First-principles data

Compound	Symmetry	Case	Functional	Calculated band-gap energy [eV]	expt.
Td-WSe2	Pmn21	-	LDA (VWN)	0.00	WSe2 (2H): band gap = 1.2 eV (indirect, bulk)
Na₂Cr₂O₇ (disodium dichromate)	P1̄	-	r²SCAN	2.83	-
Hf₁₇TiO₁₉N₁₁	Cm	-	HSE06	3.07	-
TlHf₂N₃	P3̄m1	-	HSE06	1.16	-
EuIrSn₂	Cmcm	(001) facet, 11.2 Å thick film	HISS	0.00	-
Cs₇Ca₂H₁₁	C2/m	-	G0W0 with spin-orbit coupling	4.67	-
cyclododecasulfur (sulphur)	-	+0.8% equibiaxial strain in (010)	evGW0@r2SCAN	3.84	unstrained S (Fddd): band gap = 2.65 eV (298 K)
ZnAl₂Se₂S₂	C2	-	r²SCAN	3.01	-
Ba₃RuO₇	P4/mbm	-	HSE06	0.38	-
Ag₃SiSe₄	Pmn2₁	-	HSE06	0.00	-
ordered Cd₀.₈Hg₀.₂Se	I4̄m2	-	HISS	1.46	-
TaIrSn	F4̄3m	-	B3PW91	2.03	optical gap = 2.4 eV (diffuse reflectance)
Sc₆Ga₂BC	Fm3̄m	-	PBEsol	0.00	-
CaZn₃SeTe₃	R3m	+0.8% equibiaxial strain in (0001)	HSE06	2.20	-
ordered Mg₀.₇₅Zn₀.₂₅Te	P4̄3m	-	HSEsol	2.74	-
SnZnSe₂	P3m1	at p = 4 GPa	HSE06+D3(BJ)	0.44	-
SrMnSn	P4/nmm	-	PBEsol	0.00	-
Ta₅Ru	C2/m	-1.5% equibiaxial strain in (001)	r²SCAN	0.00	-
Ba₂SnPb₃Te₆	Cm	-	r²SCAN	1.40	-
Hf₂IrPd	Fm3̄m	at the lattice parameters of Hf₂MnPd	HSE06	0.00	-
Ca₆Pd₂Ga	Immm	-	r²SCAN	0.00	-
InSbSe₂	R3̄m	(101̄0) facet, 9.6 Å thick film	HSE06	0.46	-
rock-salt indium(III) nitride	Fm3̄m	(110) in-plane biaxial strain of -2.4%, no out-of-plane cell relaxation	r²SCAN	0.74	unstrained InN (P63mc): band gap = 0.7 eV (approximate)
Ba₄B₁₁O₂₀F	Cmc2₁	geometry: r2SCAN	r2SCAN0	7.74	-